When IrAlSi6 in R-3m is calculated with DFT-r2SCAN, the calculated density is 4.35 g cm⁻³, the E_coh is 5.03 eV atom⁻¹ and the density of states at the Fermi energy is 0.13 per eV per atom.

We ran DSH on BaIn2Te4 in #97 and found that its calculated bandgap energy is 1.9 eV.

When Au3Sn2Sr in #12 is calculated with DFT-r2SCAN, the modulus of rigidity is 15.9 GPa, the elastic modulus is 44.4 GPa, the Poisson's ratio is 0.40, the calculated density is 10.9 g cm⁻³ and the hydrostatic bulk modulus is 70.2 GPa.

When SrH2Cl4 in Fdd2 is calculated with r2SCAN+rVV10, the calculated density is 2.27 g cm⁻³, the energy relative to the most stable decomposition products is 59 meV per atom and the E_coh is 3.25 eV atom⁻¹.

When the (112) surface of Co3Fe13 in #123 is calculated with DFT-r2SCAN, the surface energy is 2.8 J/m2.

When AcCoSbO6 in C2 is calculated with r2SCAN+U, the calculated bandgap energy is 1.9 eV.

We ran DFT-PBEsol on KAuSi2 in P4/mmm and found that its formation energy from the elements is 0.5 eV atom⁻¹.

We ran DFT-r2SCAN on Ge2PdRhSr in #129 and found that its lightness (L*) is 81, its colour parameter a* is -3, its b* value is 12 and its C* (CIELAB color) is 12.

We ran r2SCAN+rVV10 with HSE06 band edges on the AlGa3N4(010) (Cm) [wurtzite (11-20)]/InGa3N4(010) (Cm) [wurtzite (11-20)] heterojunction and found that its VBM of AlGa3N4 relative to InGa3N4 is -0.49 eV and its CBM of AlGa3N4 relative to InGa3N4 is 1.06 eV.

When an aluminum-for-zinc substitution in kesterite-type Cu2GeS4Zn (growth conditions giving the lowest defect formation energy) is calculated with r2SCAN with HSE06 band edges, the defect formation energy at the valence band maximum (q = +1) is -0.42 eV.

When valence-band holes in perovskite HfS3Sr in #62 is calculated with HSE06 + spin-orbit coupling, the absolute Seebeck coefficient S(T = 900 K) at doping level N = 1e+18 cm⁻³ is 668 μV K⁻¹, the absolute Seebeck coefficient S(T = 900 K) at doping level N = 1e+19 cm⁻³ is 470 μV K⁻¹, the absolute Seebeck coefficient S(T = 900 K) at doping level N = 1e+20 cm⁻³ is 282 μV K⁻¹ and the absolute Seebeck coefficient S(T = 900 K) at doping level N = 1e+21 cm⁻³ is 138 μV K⁻¹.

We ran DFT-r2SCAN on B4Co4MgSc in #123 and found that its mean atoms-in-molecules (AIM) basin volume for Sc is 9.3 Å3, its mean atoms-in-molecules (AIM) basin volume for Mg is 5.0 Å3, its mean atoms-in-molecules (AIM) basin volume for Co is 11.3 Å3 and its mean atoms-in-molecules (AIM) basin volume for B is 9.8 Å3.

We ran DFT-HSE06 on NScZr in #156 and found that its lowest q = 0 optical phonon frequency ν_opt (minus sign if imaginary) is 192.4 cm⁻¹.

When Al2GaPd5 in #55 is calculated with DFT-r2SCAN, the mean atoms-in-molecules (AIM) basin volume for Pd is 18.0 Å3, the mean atoms-in-molecules (AIM) basin volume for Ga is 11.3 Å3 and the mean atoms-in-molecules (AIM) basin volume for Al is 6.9 Å3.

We ran DFT-r2SCAN on Bi2O21S6 in #2 (remark: without LO-TO splitting) and found that its maximum zone-center phonon frequency (no LO-TO splitting) is 1392 cm⁻¹.

When Ba6NNa16 in #229 is calculated with DFT-r2SCAN, the formation energy from the elements is -0.1 eV atom⁻¹.

When MnNi4Pd in #216 is calculated with DFT-PBEsol, the largest atomic spin magnetic moment is 3.692 μB, the Poisson's ratio (Voigt–Reuss–Hill average) is 0.292, the longitudinal wave speed cL in a polycrystal is 5.796 km s⁻¹, the polycrystalline transverse sound velocity is 3.142 km s⁻¹ and the ΘD (elastic) is 459.8 K.

We ran DFT-r2SCAN on α-BLi3O3 and found that its √⟨u_a²⟩ of Li at 298 K is 0.109 Å, its Li rms displacement from equilibrium along b, ⟨u_b²⟩^(1/2), at 298 K is 0.106 Å, its rms displacement of Li along c at 298 K is 0.105 Å, its √⟨u_a²⟩ of B at 298 K is 0.082 Å, its B rms displacement from equilibrium along b, ⟨u_b²⟩^(1/2), at 298 K is 0.076 Å and its rms displacement of B along c at 298 K is 0.073 Å.

We ran r2SCAN shifted to the HSE06 gap on moëloite (Pb6S17Sb6) and found that its real part of the refractive index for E ∥ a at 589 nm is 3.48, its refractive index along the b axis at 589 nm is 4.01 and its refractive index nc at 589 nm is 4.04.

We ran r2SCAN+rVV10 with HSE06 band edges on F-43m AlAs(110) on F-43m AlP(110) and found that its VBM of AlAs relative to AlP is 0.718 eV and its CBM of AlAs relative to AlP is 0.433 eV.

In the lab, C8H14O12Zn (P-1) shows a volume of 9.15 Å³/atom (298 K, diffraction). When C8H14O12Zn in #2 is calculated with r2SCAN+rVV10, the mean atomic volume is 9 Å³/atom.

When Zr13Te20.3O66.7 glass is calculated with r2SCAN+rVV10 (remark: a learned potential made the glass; this method failed its lab check; its conductivities tend to be low), the Allen–Feldman thermal conductivity κAF at T = 100 K is 0.311 W m⁻¹ K⁻¹, the Allen–Feldman thermal conductivity κAF at T = 150 K is 0.412 W m⁻¹ K⁻¹, the Allen–Feldman thermal conductivity κAF at T = 200 K is 0.484 W m⁻¹ K⁻¹, the Allen–Feldman thermal conductivity κAF at T = 250 K is 0.536 W m⁻¹ K⁻¹, the Allen–Feldman thermal conductivity κAF at T = 400 K is 0.622 W m⁻¹ K⁻¹ and the Allen–Feldman thermal conductivity κAF at T = 500 K is 0.650 W m⁻¹ K⁻¹.

When a holmium-for-zirconium substitution in GeO4Zr in #88 is calculated with r2SCAN with HSE06 band edges (remark: further charges may be stable), the E_ZPL (electron capture, initial charge 0) is 4.88 eV, the average phonon energy for electron capture in charge state 0 is 52 meV, the lower-bound Huang-Rhys factor for capture of an electron by the defect with charge 0 is 21.9, the classical activation energy for non-radiative electron capture by a centre of charge 0 is 3.04 eV and the emission maximum assuming radiative electron capture by a center of charge 0 is 3.74 eV.

When AsCa2Pd4Sb3 in #115 is calculated with DFT-HSE06, the calculated bandgap energy is 0.0 eV.